{"formula": "Ru2SrNaO8", "sg": "I-4, no. 82", "xc": "HSE06", "calculated bandgap E_g for a single spin orientation [eV]": 2.95}
{"formula": "ScYSb", "sg": "I4/mmm, no. 139", "xc": "r²SCAN+rVV10", "interband ε_2 at 0.5 eV": 16, "interband ε_2 at 0.75 eV": 14, "interband ε_2 at 1 eV": 20, "interband ε_2 at 1.25 eV": 18, "interband ε_2 at 1.5 eV": 13, "interband ε_2 at 2 eV": 7.7}
{"formula": "DyGdCCl2", "sg": "P3m1, no. 156", "xc": "r²SCAN+rVV10", "remark": "4f levels left out", "energy above the ground-state hull [meV per atom]": 9, "mass density [g/cm^3]": 6.08, "net magnetic moment excluding Dy 4f moments [μB per formula unit]": 7}
{"formula": "RhLa2Ca", "sg": "R-3m, no. 166", "xc": "r²SCAN", "minimum lanthanum–rhodium bond distance d_min [Å]": 2.86, "minimum Ca–Ca interatomic distance [Å]": 4.12}
{"formula": "InSmBa3S6", "sg": "R-3c, no. 167", "case": "T/K = 300", "xc": "r²SCAN+rVV10", "frequency at which the normalised accumulated lattice thermal conductivity reaches 50% [cm-1]": 35, "frequency at which the normalised accumulated lattice thermal conductivity reaches 90% [cm-1]": 125}
{"formula": "Ti2Hf3N5", "sg": "I4/mmm, no. 139", "case": "Sn-on-Hf substitution (site 2 of 2), on 1 of 15 sublattice sites", "xc": "HSE06", "remark": "doubtful: it includes the strain energy of another functional's geometry", "energy of substitution [eV]": 6.6}
{"formula": "Ti10Sn3Sb3", "sg": "P-62m", "case": "(11-22) surface", "xc": "GGA-PBEsol", "γ_surf [J/m²]": 1.5}
{"formula": "ScNb2Ga4", "sg": "I4/mmm", "xc": "r²SCAN", "remark": "metallic, and in good metals electrons carry most of the heat", "K/G": 1.69, "longitudinal sound velocity [km/s]": 5.76, "S-wave velocity V_S [km/s]": 3.31, "average sound velocity [km/s]": 3.68, "Debye temperature [K]": 424, "minimum phonon thermal conductivity [W/(m·K)]": 1.0}
{"formula": "kusachiite (CuBi2O4)", "xc": "r²SCAN", "largest on-site spin moment (sphere-integrated) [μB]": 0.62, "min E(other magnetic orders) − min E(altermagnetic orders) [meV per magnetic atom]": -0.3, "experiment": "ordered moment 0.93 μB (for Cu, 1.5 K, neutron powder diffraction)"}
{"formula": "(11-23)-oriented CaMg3C4O12 surface", "sg": "R32, no. 155", "case": "O termination above 2 O and C, from the bulk band edges", "xc": "r²SCAN", "surface electron affinity χ [eV]": 1.2}
{"formula": "SrY8", "sg": "Fmmm", "xc": "r²SCAN", "remark": "metallic, and in good metals electrons carry most of the heat", "K/G": 1.97, "longitudinal sound velocity [km/s]": 3.72, "S-wave velocity V_S [km/s]": 2.05, "average sound velocity [km/s]": 2.28, "Debye temperature [K]": 207, "minimum phonon thermal conductivity [W/(m·K)]": 0.41}
{"formula": "RhNiAs", "sg": "P4/nmm, no. 129", "xc": "r²SCAN", "ħω_ph at 50% of cumulative ρ(77 K) [meV]": 13}
{"formula": "CaLaMg14", "sg": "P-6m2", "xc": "r²SCAN", "interband ε_2 at 3 eV": 4.0, "interband ε_2 at 5 eV": 1.8}
{"formula": "AlTa4C2As", "sg": "P-6m2, no. 187", "xc": "r²SCAN", "zz component of the Al electric-field-gradient tensor in its principal axis system [×10²¹ V/m²]": -4.28, "(V_xx − V_yy)/V_zz at the Al site": 0.00, "Al NQCC (absolute value) [MHz]": 15.2, "frequency of the uppermost Al NQR line [MHz]": 4.55, "zz component of the C electric-field-gradient tensor in its principal axis system [×10²¹ V/m²]": 0.13, "(V_xx − V_yy)/V_zz at the C site": 0.00}
{"formula": "Ta4PdS8", "sg": "P63/mmc, no. 194", "xc": "r²SCAN", "Young's modulus (Y) [GPa]": 105, "Poisson's ratio": 0.28, "mass density [g/cm^3]": 7.49, "bulk modulus [GPa]": 71.5}
{"formula": "CoPtFe5Mn", "sg": "Amm2, no. 38", "case": "at 5 GPa", "xc": "GGA-PBEsol", "lattice parameter a [Å]": 2.817, "lattice parameter b [Å]": 8.096, "cell length c [Å]": 8.087, "mass density [g/cm^3]": 10.59, "average nearest-neighbor distance ⟨d_NN⟩ [Å]": 2.421, "minimum first-shell distance around Mn [Å]": 2.398}